DFT-PBEsol run on ordered AlAs₀.₅P₀.₅ in P3m1 finished: softest optical mode frequency at q = 0 (negative if unstable) = 82.56 cm^-1, direction-averaged CLTE at 300 K = 3.057 ppm/K, Grüneisen parameter at 300 K = 0.442, isobaric heat capacity C_p at T = 300 K = 42.86 J/(mol K), entropy at 298.15 K = 49.44 J/(mol K)
PET-OMAD-S (machine-learned potential) run on epsilon-ZrH₂, at 15 GPa finished: softest optical mode frequency at q = 0 (negative if unstable) = 1180 cm^-1, direction-averaged CLTE at 300 K = 4.775 ppm/K, Grüneisen parameter at 300 K = 1.402, isobaric heat capacity C_p at T = 300 K = 27.594 J/(mol K), entropy at 298.15 K = 31.17 J/(mol K); vs experimental value: ZrH2 (I4/mmm) at ambient pressure: linear thermal expansion coefficient 9.3 10⁻⁶/K (polycrystal, 297 to 573 K, X-ray diffraction), heat capacity 30.69 J/(mol K) (295.39 K), standard entropy 35 J/(mol K) (single crystal, 298 K)
DFT-PBEsol run on ZnHg₂Te₃ in P3m1 finished: softest optical mode frequency at q = 0 (negative if unstable) = 20.10 cm^-1, direction-averaged CLTE at 300 K = 5.626 ppm/K, Grüneisen parameter at 300 K = 0.591, isobaric heat capacity C_p at T = 300 K = 146.70 J/(mol K), entropy at 298.15 K = 297.00 J/(mol K)
DFT-PBEsol run on 2H-CuScO2 in P63/mmc finished: softest optical mode frequency at q = 0 (negative if unstable) = 51.87 cm^-1, direction-averaged CLTE at 300 K = 2.443 ppm/K, linear thermal expansivity normal to the c-axis at 300 K = 5.619 ppm/K, α_c at 300 K = -3.910 ppm/K, Grüneisen parameter at 300 K = 0.397, isobaric heat capacity C_p at T = 300 K = 78.76 J/(mol K)
DFT-PBEsol run on Ga₂Y in P6/mmm finished: softest optical mode frequency at q = 0 (negative if unstable) = 44.30 cm^-1, direction-averaged CLTE at 300 K = 12.86 ppm/K, linear thermal expansivity normal to the c-axis at 300 K = 11.42 ppm/K, α_c at 300 K = 15.75 ppm/K, Grüneisen parameter at 300 K = 1.505, isobaric heat capacity C_p at T = 300 K = 73.32 J/(mol K)
DFT-PBEsol run on Al₃P₂N in P3m1 finished: softest optical mode frequency at q = 0 (negative if unstable) = 86.78 cm^-1, direction-averaged CLTE at 300 K = 5.965 ppm/K, linear thermal expansivity normal to the c-axis at 300 K = 9.639 ppm/K, α_c at 300 K = -1.383 ppm/K, Grüneisen parameter at 300 K = 0.931, isobaric heat capacity C_p at T = 300 K = 119.16 J/(mol K)
DFT-PBEsol run on ZrNi2Si2 in I4/mmm finished: softest optical mode frequency at q = 0 (negative if unstable) = 171.7 cm^-1, direction-averaged CLTE at 300 K = 8.533 ppm/K, Grüneisen parameter at 300 K = 1.730, isobaric heat capacity C_p at T = 300 K = 111.60 J/(mol K), entropy at 298.15 K = 124.30 J/(mol K)
DFT-PBEsol run on antifluorite Rb₂S finished: softest optical mode frequency at q = 0 (negative if unstable) = 82.23 cm^-1, direction-averaged CLTE at 300 K = 28.16 ppm/K, Grüneisen parameter at 300 K = 1.391, isobaric heat capacity C_p at T = 300 K = 75.81 J/(mol K), entropy at 298.15 K = 141.51 J/(mol K); vs experimental value: standard entropy 134 J/(mol K) (cubic, 298 K)
PET-OMAD-S (machine-learned potential) run on BaHI in P4/nmm finished: softest optical mode frequency at q = 0 (negative if unstable) = 62.65 cm^-1, direction-averaged CLTE at 300 K = 25.77 ppm/K, linear thermal expansivity normal to the c-axis at 300 K = 16.58 ppm/K, α_c at 300 K = 44.13 ppm/K, Grüneisen parameter at 300 K = 1.651, isobaric heat capacity C_p at T = 300 K = 61.59 J/(mol K)
PET-OMAD-S (machine-learned potential) run on AlAg₂Y in Fm3̄m finished: softest optical mode frequency at q = 0 (negative if unstable) = 90.06 cm^-1, direction-averaged CLTE at 300 K = 19.20 ppm/K, Grüneisen parameter at 300 K = 2.390, isobaric heat capacity C_p at T = 300 K = 100.04 J/(mol K), entropy at 298.15 K = 168.08 J/(mol K)
PET-OMAD-S (machine-learned potential) run on SnPbSe₂ in R3̄m finished: softest optical mode frequency at q = 0 (negative if unstable) = 34.93 cm^-1, direction-averaged CLTE at 300 K = 26.26 ppm/K, Grüneisen parameter at 300 K = 2.451, isobaric heat capacity C_p at T = 300 K = 104.04 J/(mol K), entropy at 298.15 K = 203.16 J/(mol K)
DFT-PBEsol run on L10 ZnPt, at 2.5 GPa finished: softest optical mode frequency at q = 0 (negative if unstable) = 165.9 cm^-1, direction-averaged CLTE at 300 K = 10.10 ppm/K, Grüneisen parameter at 300 K = 2.274, isobaric heat capacity C_p at T = 300 K = 49.00 J/(mol K), entropy at 298.15 K = 73.48 J/(mol K)